Computed values

La8Co3Rh2 [C2/m]
functional: DFT-r2SCAN
electrons per atom (filled shells, Rh 4d): 8.3
band centre from the Fermi level (filled shells, Rh 4d): -2.73 eV

Ga4AlBAs4Sb2 [Cm]
functional: DFT-r2SCAN
longitudinal speed of sound in a polycrystal: 5.119 km/s
transverse speed of sound in a polycrystal: 3.047 km/s
elastic Debye temperature: 353.5 K

InSb2Se3 [P-3m1]
functional: r2SCAN+rVV10
mean phonon frequency (In): 102 cm-1
mean phonon frequency (Sb): 102 cm-1
mean phonon frequency (Se): 122 cm-1

americium monophosphide [Fm-3m]
functional: DFT-PBEsol
lattice constant a: 5.631 Å
density: 10.19 g/cm³
mean distance to the nearest neighbour: 2.816 Å
mean distance from P to its 6 nearest neighbours: 2.816 Å
measured: a = 5.711 Å

Ta3NbV6Si6 [Amm2], Pb substituting for V (14-fold site), 16.7% Pb
functional: r2SCAN+SOC
density of states within about 0.4 eV of the Fermi level: 0.645 states/eV per atom

CaI8K3Na3 [R-3m]
functional: r2SCAN+rVV10
formation energy: -1.63 eV per atom

AlK2NaO3 [Cmme]
functional: DFT-HSE06
calculated least direct gap: 4.90 eV
calculated band gap with spin-orbit coupling: 4.76 eV

RbAgC2 [P4/mmm]
functional: MACE-MPA-0 (machine-learned potential)
volume: 27.1 Å³ per atom

Rb2TiSi6O15 [Cc]
functional: DFT-r2SCAN
r2SCAN gap without the coupling: 4.16 eV

ScZn8Zr3 [P3m1], Ta at the Zr position (next to 12 Zn and 4 Zr), 1 out of 9
functional: TM
remark: doubtful: it includes the strain energy of another functional's geometry
substitution energy: 0.69 eV

Al5P4As [Cm]
functional: r2SCAN+D4
remark: doubtful: it includes the strain energy of another functional's geometry
formation energy: -0.71 eV per atom

CaS3Sn [R-3]
functional: DFT-r2SCAN
rms displacement along one axis at 298 K (Ca): 0.108 Å
rms displacement along one axis at 298 K (Sn): 0.093 Å
rms displacement along one axis at 298 K (S): 0.104 Å

ZrNiZn3 [P21/m]
functional: PET-OMat-S (machine-learned potential)
shear modulus (Hill average): 35.22 GPa
Young's modulus (Hill average): 95.15 GPa
Poisson's ratio (Hill average): 0.351
longitudinal speed of sound in a polycrystal: 4.521 km/s
transverse speed of sound in a polycrystal: 2.167 km/s
elastic Debye temperature: 292.1 K

C17H15N3 [P-1]
functional: r2SCAN+SOC
valence spin splitting: 0.00 meV
valence spin splitting coefficient α: 0.00 eV Å
conduction spin splitting: 0.00 meV
conduction spin splitting coefficient α: 0.00 eV Å

Ga4PAs2Sb [Pmm2]
functional: DFT (LDA)
lowest optical phonon at the zone centre (negative if imaginary): 55.53 cm⁻¹

ZnBe3O4 [I-42m], (110) surface, ending in ZnBeO2 over O, from the bulk band edges
functional: DFT-r2SCAN
surface electron affinity: 1.06 eV

Al8DyFe4 [I4/mmm]
functional: DFT-r2SCAN
net moment without 4f moments: 7.03 μB per formula unit
magnetisation without 4f moments: 0.43 T
spin polarisation at Fermi level percent without 4f moments: -45

Cs2O3Pb [Cmcm]
functional: DFT-r2SCAN
electron density of states mass: 0.53 m_e
effective density of conduction states at 300 K: 9.8e+18 per cm³
distance to the next conduction band: 1.66 eV
hole mass: 6.7 m_e
hole density of states mass: 9.9 m_e
effective density of valence states at 300 K: 7.9e+20 per cm³

AgAsLi2S4 [I-42m], +3% equibiaxial strain in (100)
functional: DFT-PBEsol
lowest optical phonon at the zone centre (negative if imaginary): 52.15 cm⁻¹
mean electronic relative permittivity: 6.449
long-wavelength refractive index (mean over directions): 2.539

NaCr(CO3)2 [R-3]
functional: r2SCAN+U
site moments (Cr): 2.47 μB

AsGa3In3P5 [P3m1]
functional: PET-OMat-S (machine-learned potential)
formation energy: -0.28 eV per atom

RaCmCl5 [C2/c]
functional: r2SCAN+rVV10
electrons per atom (filled shells, Cm 6d): 1.7
electrons per atom (filled shells, Cm 5f): 7.1
band centre from the valence band top (filled shells, Cm 5f): -1.62 eV
electrons per atom (filled shells, Cl 3p): 5.5
band centre from the valence band top (filled shells, Cl 3p): -1.81 eV

HgO3Sr2 [R-3m], at the lattice parameters of Ba2HgO3
functional: mTASK
calculated band gap: 3.40 eV

AsPRh [P21/c], (1 0 0) face, t_film = 10.9 Å
functional: DFT-PBEsol
surface electron affinity: 5.06 eV